DFT results

lanthanum manganese germanide (La2MnGe4) (Amm2)
functional: r²SCAN
plasma frequency: 2.75 eV
RMS Fermi velocity: 4.27 ×10⁵ m/s
interconnect figure of merit ρλ: 29.9 ×10⁻¹⁶ Ω m²
minimum plasma energy ħω_p: 1.65 eV
largest principal plasma frequency: 3.26 eV
product of resistivity and electron mean free path along the most favourable axis: 21.5 ×10⁻¹⁶ Ω m²

calcium hafnium zirconium arsenide (Ca2HfZrAs4) (P2/m)
functional: HSE
calculated band gap E_g: 0.0 eV

scandium hafnium zirconium germanide (ScHfZr4Ge4) (P4/m)
functional: r²SCAN
formation energy from the elements: -0.9 eV/atom

tantalum niobium boride (TaNbB3) (Cmcm)
functional: r²SCAN
real relative permittivity (n² − k²) at 633 nm: -5.4
imaginary part of the dielectric function at 633 nm: 19

skippenite (Bi2Se2Te) (R-3m), biaxially strained by +3% in the (11-20) plane
functional: HSE06+D3
calculated band gap E_g: 1.3 eV
measured: unstrained Bi2Se2Te (alloy, R-3m): band gap 0.25 eV (ARPES at 10-80 K)

lanthanum palladium indium germanide (La2Pd3InGe4) (P-4m2)
functional: r²SCAN
ħω_p (intraband, unscreened): 4.19 eV
lowest principal unscreened plasma frequency: 2.44 eV
lowest bulk plasmon energy: 13.44 eV
solar absorptance of an opaque sample: 45 %
fraction of daylight transmitted by a 10-nm-thick film: 24 %
width of the energy range where the principal components of Re ε differ in sign: 0.00 eV

strontium aluminum hydride (SrAl2H2) (P-3m1), electrons as charge carriers
functional: HSE06+SOC
thermoelectric power (TEP) at 900 K with doping of 1e+18 per cubic centimetre: -35 μV K⁻¹
thermoelectric power (TEP) at 900 K with doping of 1e+19 per cubic centimetre: -37 μV K⁻¹
thermoelectric power (TEP) at 900 K with doping of 1e+20 per cubic centimetre: -60 μV K⁻¹
thermoelectric power (TEP) at 900 K with doping of 1e+21 per cubic centimetre: -64 μV K⁻¹

Mg3Ir2Al (Fd-3m)
functional: r²SCAN
plasma frequency: 3.20 eV
RMS Fermi velocity: 4.85 ×10⁵ m/s
interconnect figure of merit ρλ: 24.6 ×10⁻¹⁶ Ω m²

tetragonal tungstic oxide (P4/ncc), point defect Te_W, 1/8 substitution
functional: LDA
remark: doubtful: it includes the strain energy of another functional's geometry
ΔE_sub: 5.7 eV

Ta-Mn compound Ta7Mn6 (R-3m)
functional: r²SCAN
average volume of tantalum atoms by Bader partitioning: 16.9 Å^3
average volume of manganese atoms by Bader partitioning: 13.5 Å^3

rubidium bismuth beryllium chloride (RbBiBe2Cl8) (R-3)
functional: r²SCAN+rVV10
DOS-weighted average of E − E_VBM over occupied Cl 3p states: -1.95 eV

Y-Pt-Ga compound Y11Pt4Ga9 (Cmmm)
functional: r²SCAN
Ga 4p electron count per atom (filled states): 2.3
E_F-referenced center of mass of the occupied Ga 4p partial DOS: -2.20 eV